AlB2Mn2 MAB phase, -1.2% equibiaxial strain in (001)
functional: r²SCAN+rVV10
electronic DOS in a window of about ±0.2 eV centered on the Fermi energy: 0.349 states/eV per atom
degree of spin polarisation around EF: 69.23 %
largest on-site spin moment: 0.520 μ_B
measured: unstrained AlB2Mn2 (Cmmm): ordered moment 0.71 μB (for Mn, 1.6 K, neutron powder diffraction)

AsCl3FRb [P1]
functional: DFT-PBEsol
calculated bandgap energy: 3.54 eV

L12 Ir3Zr [Pm-3m]
functional: r²SCAN, with independent particles
film k at 193 nm: 2.53
193 nm refractive index (RI) of the film: 1.22
layer thickness d (OD = 3, λ = 193 nm): 44 nm

CuLaTe2 [P-421m]
functional: DFT-PBEsol
cell volume per atom: 31.0 Å3/atom

Au2PdSn2 [C2/c], (001) facet, slab thickness = 13.1 Å
functional: DFT-r2SCAN
electronic DOS in a window of about ±0.2 eV centered on the Fermi energy: 0.381 states/eV per atom

non-crystalline O66.67Zr16.67Si16.67, Ti-on-Zr substitution, mean value for the sites sampled
functional: DFT-r2SCAN
remark: the same calculation in HSE06 failed its lab check; a learned potential made the glass
charge-state transition level (+/0) referenced to the VBM: 0.06 eV
charge-state transition level (0/-) referenced to the VBM: 3.84 eV
charge-state transition level (-/2-) referenced to the VBM: 4.46 eV

MgO6VY2 [C2/m]
functional: r²SCAN+U
site-averaged V spin moment (incl. induced contributions): 1 μ_B

Fe3Co3Ni [I4mm], -1.2% biaxial strain in the (110) plane
functional: DFT-PBEsol
electronic DOS in a window of about ±0.2 eV centered on the Fermi energy: 1.002 states/eV per atom
degree of spin polarisation around EF: -40.40 %
largest on-site spin moment: 2.473 μ_B
strain energy Es: 1.983 meV/atom
mean in-plane stress σ∥ (positive = tensile): -2.472 GPa

InAlSnF6 [Cm]
functional: r²SCAN+rVV10
B0: 27 GPa

CsSmSiS4 [P212121], S vacancy, site 4a at 0.11 0.25 0.85, in the growth that favours it most
functional: r²SCAN+rVV10 with HSE06 band edges
formation energy ΔEf with the Fermi level at the center of the bandgap: 1.58 eV

ordered Mo0.25W0.75 [Immm]
functional: DFT-PBEsol
lowest optical phonon frequency at Γ (imaginary shown as negative): 130.2 1/cm

ordered HgS0.5Te0.5 [P-4m2], +2% equibiaxial strain in (001)
functional: SCAN+rVV10
cell volume per atom: 29.9 Å3/atom

Br2Li5N [Immm]
functional: DFT-r2SCAN
⟨V_Bader⟩(Li): 3.8 Å^3
⟨V_Bader⟩(N): 34.1 Å^3
⟨V_Bader⟩(Br): 42.1 Å^3

MoPd4Pt4 [I4/mmm]
functional: DFT-r2SCAN
single-crystal elastic constant C11: 363 GPa
single-crystal elastic constant C12: 161 GPa
single-crystal elastic constant C13: 208 GPa
single-crystal elastic constant C33: 315 GPa
single-crystal elastic constant C44: 109 GPa
single-crystal elastic constant C66: 58.1 GPa

Cs7Ga4HfLu3O16 [P-4]
functional: r²SCANh
calculated bandgap energy: 4.76 eV

Sr2CoPd3Ge4 [P-4m2]
functional: DFT-r2SCAN
heat of formation: -0.60 eV atom⁻¹

Hf2N2S [I4/mmm]
functional: AK13
average electronic part of the relative permittivity: 5.151
directionally averaged long-wavelength refractive index: 2.270

NpO3Ra [Imma]
functional: DFT-r2SCAN
spacing between the uppermost valence band and the next one of like spin: 0.00 eV

TaCuSi [P63/mmc], on the lattice of HfCuSi
functional: DFT-r2SCAN
C33: 163.1 GPa
C44: 85.40 GPa
Poisson's ratio (Voigt–Reuss–Hill average): 0.295
vL (polycrystal): 4.767 km s⁻¹
polycrystalline transverse sound velocity: 2.570 km s⁻¹
elastic Debye temperature θD: 344.4 K

Ba3Ga3In8 [C2/m]
functional: DFT-r2SCAN
NN In–Ga separation: 2.78 angstrom
In–In nearest-neighbor distance: 2.99 angstrom
NN Ba–In separation: 3.52 angstrom

orthorhombic CuGeO3 [Pmma], at a temperature of 600 K
functional: r²SCAN+rVV10
median mean free path of heat carriers: 7.1 nm
median vg of heat-carrying phonons: 2.8 km s⁻¹
τ_median of heat-conducting phonons: 2.0 ps

B3FeIr3Rh [Pmmm]
functional: DFT-r2SCAN
net magnetic moment μ: 0.00 μB per atom

Cu2MnTi6V6 [Fmmm]
functional: DFT-r2SCAN
ρ: 6.057 g/cc
mean nearest-neighbour (NN) spacing: 2.564 angstrom
a-axis length: 4.317 angstrom
length of lattice vector b: 12.91 angstrom
lattice parameter c: 15.24 angstrom
average distance from Mn to its 8 nearest neighbors: 2.605 angstrom

Sc2NiZn3 [R-3m]
functional: DFT-r2SCAN
reflectivity (450 nm): 52 %
reflectivity (550 nm): 57 %
reflectivity (633 nm): 57 %
reflectivity (650 nm): 57 %